Computed values

Calculations on Ta2NbWB4 (space group #38) with r2SCAN yield a formation energy of -0.76 eV atom⁻¹. Experiment gives MnCu2SiS4 (Pmn21) an ordered moment of 4.1 μB (for Mn, 2 K, neutron powder diffraction). Calculations on MnCu2SiS4 (space group #31) with PBEsol+SOC yield a largest local spin magnetic moment μ_spin of 4.205 μ_B and a magnitude of the largest atomic orbital magnetic moment of 0.004 μ_B.